With DFT (LDA), we obtain for β-HgS in F-43m, no. 216 a bulk modulus K of 67 GPa. As measured, HgS (phase not stated) has a bulk modulus of 68.6 GPa.
With r²SCAN+rVV10, we obtain for Zn4SCl6 in F-43m, no. 216 a bulk modulus K of 26 GPa.
With r²SCAN+rVV10, we obtain for LaHgCd in P6_3/mmc, no. 194 a bulk modulus K of 56 GPa.
Calculations on ScNi4Hg in F-43m with DFT-r2SCAN yield a bulk modulus K of 167 GPa.
Calculations on Hf2TiC3 in Immm, no. 71 with DFT-PBEsol yield a bulk modulus K of 255 GPa.
With PET-OMAD-S (machine-learned potential), we obtain for SnSi7 in P-4m2, no. 115 a bulk modulus K of 79 GPa.
Calculations on Ge2SnN4 in R3m with PET-MAD-S 1.6 (machine-learned potential) yield a bulk modulus K of 212 GPa.
With DFT-PBEsol, we obtain for TaWN in P3m1, no. 156 a bulk modulus K of 316 GPa.
Calculations on KCdAs in P6_3/mmc, no. 194 with r²SCAN+rVV10 yield a bulk modulus K of 31 GPa.
With PET-OMAD-S (machine-learned potential), we obtain for KMgH3 in Pm-3m a bulk modulus K of 35 GPa.
Calculations on GdPt3B2 in P6/mmm, no. 191 with DFT-r2SCAN yield a bulk modulus K of 222 GPa.
Calculations on Tl2Te in P-3m1, no. 164 with r²SCAN+rVV10 yield a bulk modulus K of 23 GPa.
Calculations on MgGeO3 in R3c, no. 161 with DFT-r2SCAN yield a bulk modulus K of 205 GPa. In experiments on it, the bulk modulus is 213 GPa (powder, X-ray diffraction in a diamond-anvil cell to 10 GPa).
With DFT-r2SCAN, we obtain for SrHg in Fd-3m, no. 227 a bulk modulus K of 35 GPa.
Calculations on cubic perovskite RbMgF3 with DFT-PBEsol yield a bulk modulus K of 74 GPa.
With DFT-PBEsol, we obtain for ScTaO4 in I-4m2 a bulk modulus K of 177 GPa.
Calculations on Na2InAlTe4 in I-4, no. 82 with DFT-r2SCAN yield a bulk modulus K of 22 GPa.
Calculations on InAl2P2As in I-4m2, no. 119 with GFN1-xTB (tight binding) yield a bulk modulus K of 68 GPa.
Calculations on Cd2TiSnO6 in R3 with PET-OMAD-S (machine-learned potential) yield a bulk modulus K of 148 GPa.
With DFT-PBEsol, we obtain for K2NaRhF6 in Fm-3m a bulk modulus K of 48 GPa.
With DFT-r2SCAN, we obtain for TiMn2 in P6_3/mmc, no. 194 a bulk modulus K of 87 GPa.
With DFT-PBEsol, we obtain for BaHgO2 in R-3m (-0.5% biaxial strain in the (0001) plane) a bulk modulus K of 53 GPa.
With DFT-PBEsol, we obtain for wurtzite CdTe in P63mc a bulk modulus K of 42 GPa. In the lab, CdTe (cubic ZnS type, F-43m) shows a bulk modulus of 42 GPa (mean cation polyhedral modulus, equals crystal's by symmetry).
With rev-vdW-DF2, we obtain for BN in P-6m2 (+1.5% biaxial strain in the (0001) plane) a bulk modulus K of 121 GPa. In the lab, unstrained BN (cubic, F-43m) shows a bulk modulus of 400 GPa.
With PET-OMat-S (machine-learned potential), we obtain for HfTi3Al2C2 in P3m1, no. 156 a bulk modulus K of 133 GPa.
With PET-OMAD-S (machine-learned potential), we obtain for SrCaMg4Sb4 in C2/m, no. 12 a bulk modulus K of 41 GPa.
Calculations on Ga2AlN3 in I-4m2 (-0.5% biaxial strain in the (001) plane) with DFT-PBEsol yield a bulk modulus K of 198 GPa.
Calculations on Ca2MoWO8 in I-4, no. 82 with DFT-PBEsol yield a bulk modulus K of 82 GPa.
Calculations on Gd3LuAs4 in Pm-3m, no. 221 with DFT-r2SCAN yield a bulk modulus K of 80 GPa.
With DFT-PBE, we obtain for SmCu2Ge2 in I4/mmm, no. 139 a bulk modulus K of 99 GPa.
With DFT-PBEsol, we obtain for rock-salt BaTe in Fm-3m (-2% biaxial strain in the (001) plane) a bulk modulus K of 38 GPa. In the lab, unstrained BaTe (Fm-3m) shows a bulk modulus of 35.8 GPa.
Calculations on Ca4SO3 in Pm-3m, no. 221 with DFT-PBEsol yield a bulk modulus K of 89 GPa.